Calculated properties

formula  symmetry  theory  bulk modulus B [GPa]  experiment
BaMoO<sub>4</sub>  I4<sub>1</sub>/amd  DFT-r2SCAN  56  BaMoO4 (scheelite, I41/a): bulk modulus 56 GPa (high-pressure synchrotron powder X-ray diffraction)
fluorite-type AuGa<sub>2</sub>  -  DFT-r2SCAN  87  -